crystal & symmetry & theory & result & observed \\
\hline
Si & Cm & r²SCAN & shear modulus of elasticity 50.7 GPa; elastic modulus 127 GPa; Poisson's ratio (μ) 0.26; crystal density 2.18 g/cm^3; bulk modulus 87.0 GPa; A$_{U}$ 0.16 & Si (Fd-3m): shear modulus 66.6 GPa (isotropic aggregate from single-crystal data), Young's modulus 169 GPa (along cantilever length), Poisson's ratio 0.28 (298 K); Si (cubic diamond, Fd-3m): bulk modulus 98 GPa (298 K); Si (α): density 2.33 g/cm³ (298 K) \\
tetragonal intermetallic Pd$_{2}$CuAg & #123 & r²SCAN & shear modulus of elasticity 39.7 GPa; elastic modulus 110 GPa; Poisson's ratio (μ) 0.38; crystal density 10.9 g/cm^3; bulk modulus 153 GPa; A$_{U}$ 4.5 & - \\
monoclinic Y$_{2}$Pd$_{3}$Ge$_{2}$ (yttrium palladium germanide) & #12 & r²SCAN & shear modulus of elasticity 45.6 GPa; elastic modulus 121 GPa; Poisson's ratio (μ) 0.33; crystal density 8.14 g/cm^3; bulk modulus 118 GPa; A$_{U}$ 0.96 & - \\
cubic ZrV$_{2}$O$_{7}$ (zirconium pyrovanadate) & #205 & r²SCAN & shear modulus of elasticity 32.0 GPa; elastic modulus 84.3 GPa; Poisson's ratio (μ) 0.32; crystal density 2.86 g/cm^3; bulk modulus 76.6 GPa; A$_{U}$ 0.30 & density 3.0223 g/cm³ (cubic, ceramic, 300 K, XRD Rietveld refinement), bulk modulus 17 GPa (high-pressure synchrotron X-ray powder diffraction) \\
tetragonal intermetallic La$_{5}$Pd$_{2}$In$_{19}$ & #123 & r²SCAN & shear modulus of elasticity 31.9 GPa; elastic modulus 81.3 GPa; Poisson's ratio (μ) 0.28; crystal density 7.65 g/cm^3; bulk modulus 60.3 GPa; A$_{U}$ 0.01 & - \\
hexagonal intermetallic Y$_{2}$Ni$_{3}$Cu & #194 & r²SCAN & shear modulus of elasticity 45.7 GPa; elastic modulus 121 GPa; Poisson's ratio (μ) 0.33; crystal density 7.46 g/cm^3; bulk modulus 118 GPa; A$_{U}$ 0.19 & - \\
monoclinic Rb$_{2}$HgSnS$_{4}$ (rubidium mercury tin sulfide) & #5 & r²SCAN+rVV10 & shear modulus of elasticity 11 GPa; elastic modulus 29 GPa & - \\
CaNiSb & F-43m & r²SCAN & shear modulus of elasticity 26 GPa; elastic modulus 69 GPa & - \\
hexagonal intermetallic Mg$_{3}$Rh$_{2}$PdIn$_{3}$ & #189 & r²SCAN & shear modulus of elasticity 39.9 GPa; elastic modulus 106 GPa; Poisson's ratio (μ) 0.33; crystal density 7.62 g/cm^3; bulk modulus 101 GPa; A$_{U}$ 0.08 & - \\
monoclinic Y$_{4}$Ni$_{2}$InGe$_{4}$ (yttrium nickel indium germanide) & #12 & r²SCAN & shear modulus of elasticity 61.2 GPa; elastic modulus 151 GPa; Poisson's ratio (μ) 0.23; crystal density 6.69 g/cm^3; bulk modulus 94.6 GPa; A$_{U}$ 0.27 & - \\
triclinic Ba1 O12 Sc2 Se4 & #2 & r²SCAN & shear modulus of elasticity 22.6 GPa; elastic modulus 57.6 GPa; Poisson's ratio (μ) 0.27; crystal density 4.05 g/cm^3; bulk modulus 37.4 GPa; A$_{U}$ 2.0 & - \\
ZrCl2 & P-1 & r²SCAN+rVV10 & shear modulus of elasticity 22.7 GPa; elastic modulus 55.5 GPa; Poisson's ratio (μ) 0.22; crystal density 3.80 g/cm^3; bulk modulus 32.6 GPa; A$_{U}$ 0.46 & - \\
trigonal ordered MoTe$_{0.5}$S$_{1.5}$ & #156 & r²SCAN+rVV10 & shear modulus of elasticity 37.7 GPa; elastic modulus 91.8 GPa; Poisson's ratio (μ) 0.22; crystal density 5.84 g/cm^3; bulk modulus 41.0 GPa; A$_{U}$ 4.3 & - \\
Zr3AlC2 MAX phase & P63/mmc & r²SCAN & shear modulus of elasticity 113 GPa; elastic modulus 271 GPa & - \\
TiMoC2 & R3m & r²SCAN & shear modulus of elasticity 219 GPa; elastic modulus 532 GPa; Poisson's ratio (μ) 0.21; crystal density 6.79 g/cm^3; bulk modulus 309 GPa; A$_{U}$ 0.03 & - \\
α-triberyllium dinitride & - & r²SCAN+rVV10 & shear modulus of elasticity 202 GPa; elastic modulus 467 GPa & - \\
GdBrF2 & R-3m & r²SCAN & shear modulus of elasticity 14 GPa; elastic modulus 37 GPa & - \\
Ta30N49 & Cm & r²SCAN & shear modulus of elasticity 104 GPa; elastic modulus 273 GPa & - \\
tetragonal intermetallic Sc$_{4}$NiRh$_{3}$ & #123 & r²SCAN & shear modulus of elasticity 53.2 GPa; elastic modulus 142 GPa; Poisson's ratio (μ) 0.33; crystal density 6.96 g/cm^3; bulk modulus 140 GPa; A$_{U}$ 0.22 & - \\
hexagonal intermetallic Pt$_{4}$CuIn$_{4}$ & #187 & r²SCAN & shear modulus of elasticity 31 GPa; elastic modulus 86 GPa & - \\
triclinic intermetallic Ag$_{4}$In$_{5}$Ga$_{2}$ & #2 & r²SCAN & shear modulus of elasticity 12.8 GPa; elastic modulus 35.9 GPa; Poisson's ratio (μ) 0.40; crystal density 8.20 g/cm^3; bulk modulus 57.3 GPa; A$_{U}$ 2.5 & - \\
Y2InSn & P21/m & r²SCAN & shear modulus of elasticity 40.2 GPa; elastic modulus 100 GPa; Poisson's ratio (μ) 0.25; crystal density 6.12 g/cm^3; bulk modulus 66.3 GPa; A$_{U}$ 0.78 & - \\
rhombohedral YGe$_{3}$ (yttrium germanide) & #166 & r²SCAN & shear modulus of elasticity 24 GPa; elastic modulus 63 GPa & - \\
rhombohedral Ti$_{4}$NbS$_{8}$ (titanium niobium sulfide) & #166 & r²SCAN & shear modulus of elasticity 56.8 GPa; elastic modulus 139 GPa; Poisson's ratio (μ) 0.23; crystal density 3.82 g/cm^3; bulk modulus 85.1 GPa; A$_{U}$ 0.30 & - \\